When K3TbP2O8 (P21/m, No. 11) is calculated with HSE06 (remark: 4f levels left out), the computed band gap Eg is 6.98 eV.

When Rh(001) on ZnO(11−20) (wurtzite structure) is calculated with r2SCAN+rVV10 (remark: this method failed a lab check: a work of adhesion's change between two substrates), the interfacial cleavage energy is 1.89 J/m2, the interfacial work of adhesion (bounded above by 2γ of the metal) is 1.89 J/m2 and the contact angle θ is 113 deg.

We ran r2SCAN on InAu2Mg3 (Pmc21, No. 26) and found that its unscreened Drude plasma energy is 5.97 eV, its unscreened plasma energy (minimum over polarisation directions) is 5.38 eV, its energy of the lowest-lying plasmon is 11.22 eV, its LSPR quality factor −ε′/ε″ (λ = 633 nm) is 1.4, its αs (opaque sample) is 21 % and its visible light transmittance of a 10 nm film is 23 %.

We ran G0W0+BSE on ordered Mg0.25Zn0.75Te (P-4m2, No. 115) and found that its n(589 nm) with excitonic effects is 2.984.

When YHfGe4 (Amm2) is calculated with r2SCAN, the stiffness matrix element C44 is 71.2 GPa, the stiffness matrix element C55 is 80.2 GPa and the stiffness matrix element C66 is 87.9 GPa.

When V2AgNaO4F4 (P2/c, No. 13) is calculated with r2SCAN, the stiffness matrix element C44 is 33.8 GPa, the stiffness matrix element C55 is 29.3 GPa, the stiffness matrix element C66 is 16.3 GPa, the stiffness matrix element C15 is -3.7 GPa, the stiffness matrix element C25 is 7.1 GPa and the stiffness matrix element C35 is -10.6 GPa.

We ran r2SCAN on GaLa6Si2 (Immm, No. 71) and found that its ε2^inter(3 eV) is 11 and its ε2^inter(5 eV) is 6.6.

We ran r2SCAN with HSE06 band edges on the Nb5Sb4/SiGe (110) interface (remark: this method failed its lab check) and found that its φBn is 0.70 eV and its φBp is 0.33 eV.

We ran r2SCAN on Si5Sn (Cmmm, No. 65) (remark: doubtful: it includes the strain energy of another functional's geometry) and found that its heat of formation is 0.73 eV/atom.

We ran r2SCAN on Li15Au4 (I-43d) and found that its 400–700 nm absorption cross section per volume of a sphere in water in the small-particle limit is 25 μm²/μm³ and its 700–1350 nm absorption cross section per volume of a sphere in water in the small-particle limit is 3.2 μm²/μm³.

When OsSr2LiO6 (Fm-3m, No. 225) is calculated with r2SCAN, the absolute local spin moment on Os including SOC is 0.41 Bohr magnetons and the net spin magnetisation including spin-orbit coupling is 0.92 μB per formula unit.

We ran r2SCANh on gold monoselenide (C2/m, No. 12) and found that its heat of formation is -0.14 eV/atom. Experiment gives it a formation enthalpy of -8.36 kJ/mol, or -0.0433 eV per atom (with 3–5% of the gold replaced by silver, at 298 K, by solid-state galvanic cells).

We ran HSE06 + SOC on conduction-band electrons in Bi2Pd2HfMg (I-42d, No. 122) and found that its maximum PF/τ at 600 K with a Seebeck coefficient of at least 100 μV/K in magnitude is 27 ×10¹⁰ W/(m K² s).

We ran r2SCAN on Ti6CO2 (P-31m, No. 162) and found that its stiffness matrix element C11 is 325 GPa, its stiffness matrix element C12 is 142 GPa, its stiffness matrix element C13 is 122 GPa, its stiffness matrix element C33 is 343 GPa, its stiffness matrix element C44 is 57.6 GPa and its stiffness matrix element C15 is -3.7 GPa.

When Ba2AgP2O8 (C2/m, No. 12) is calculated with r2SCAN, the stiffness matrix element C11 is 105 GPa, the stiffness matrix element C12 is 49.0 GPa, the stiffness matrix element C13 is 38.7 GPa, the stiffness matrix element C22 is 127 GPa, the stiffness matrix element C23 is 27.7 GPa and the stiffness matrix element C33 is 102 GPa.

We ran r2SCAN+rVV10 on PaYSe4 (C2/m, No. 12) and found that its electron effective mass parallel to the layers is 4.3 m₀, its electron effective mass mn* (density of states) is 11 m₀, its effective conduction band density of states (300 K) is 8.7e+20 cm^-3, its energy separation between the two lowest conduction bands is 0.00 eV, its effective mass (holes) is 0.67 m₀ and its mh* (∥ layers) is 0.60 m₀.

When Co2ErGe2 (I4/mmm, No. 139) is calculated with r2SCAN (remark: metallic, and in good metals electrons carry most of the heat), the bulk/shear modulus ratio is 1.76, the speed of sound (longitudinal) is 4.94 km/s, the transverse sound velocity is 2.81 km/s, the average elastic wave velocity vm is 3.12 km/s, the Debye characteristic temperature is 373 K and the κL,min is 0.95 W/m·K.

When Al on Sc's site next to a vacancy of O in cubic Sc2O3 (Ia-3) is calculated with HSE06, the pairing energy for Fermi level at the host's own trapped hole's level (energy cost of separating the pair) is 0.31 eV, the pairing energy for EF = Ev + Eg/2 (energy cost of separating the pair) is 0.61 eV, the pairing energy for n-type limit, EF = Ec (energy cost of separating the pair) is -0.06 eV and the pairing energy for neutral pair from neutral constituents (energy cost of separating the pair) is 0.07 eV.

We ran SevenNet-l3i5 (machine-learned potential) on Rh5MgP (P4/mmm, No. 123) and found that its GH is 60.52 GPa, its Hill-averaged Young's modulus is 164.5 GPa, its C11 is 269.0 GPa, its C12 is 189.8 GPa, its C13 is 146.4 GPa and its C33 is 257.1 GPa.

We ran r2SCAN+rVV10 on ordered Mg0.5Cd0.5GeAs2 (I-4, No. 82) and found that its bulk modulus B0 is 63 GPa.

When SnTiS2 (P3m1, No. 156) is calculated with r2SCAN+rVV10, the 400–700 nm absorption cross section per volume of a sphere in water in the small-particle limit is 22 μm²/μm³ and the 700–1350 nm absorption cross section per volume of a sphere in water in the small-particle limit is 6.9 μm²/μm³.

When F-43m LiAlGe (110) with a Pm-3m TmIn3 (100) overlayer is calculated with r2SCAN+rVV10 with HSE06 band edges (remark: this method failed a lab check: a barrier's change between two metals on one substrate; 4f levels left out), the φBn is 0.125 eV and the φBp is 0.200 eV.

We ran r2SCAN + SOC on conduction-band electrons in Ta7Cu3O19 (P63/m, No. 176) and found that its S (900 K, doping 1e+18 cm⁻³) is -680 μV/K, its S (900 K, doping 1e+19 cm⁻³) is -487 μV/K, its S (900 K, doping 1e+20 cm⁻³) is -289 μV/K and its S (900 K, doping 1e+21 cm⁻³) is -95 μV/K.

We ran r2SCAN+rVV10 with HSE06 band edges on Pm-3m lanthanum aluminate (110) with a P42/n Nb3Si (110) overlayer (remark: this method failed a lab check: a barrier's change between two metals on one substrate) and found that its φBn is 0.78 eV and its φBp is 4.09 eV.